Simulation summary

formula  symmetry  system  functional  result  lab value
As<sub>2</sub>Co<sub>2</sub>La  #139  -  r2SCAN+SOC  spin contribution to the magnetization 0.26 T  saturation moment per atom 0.2 μB (single crystal, 2 K, magnetization against field)
Ba<sub>3</sub>Nb<sub>2</sub>O<sub>9</sub>V  #164  temperature: 600 K  r2SCAN+U  lattice component of thermal conductivity (κ<sub>l</sub>) 3.7 W/(m K); lattice contribution to thermal conductivity in the isotopically pure limit 3.7 W/(m K); phonon thermal conductivity for a grain size of 100 nm 2.8 W/(m K); lattice thermal diffusivity 1.3 mm²/s; isochoric heat capacity Cv 2.86 MJ/(m³ K); C<sub>v</sub>-weighted anharmonic phonon linewidth as % of frequency 3.9  -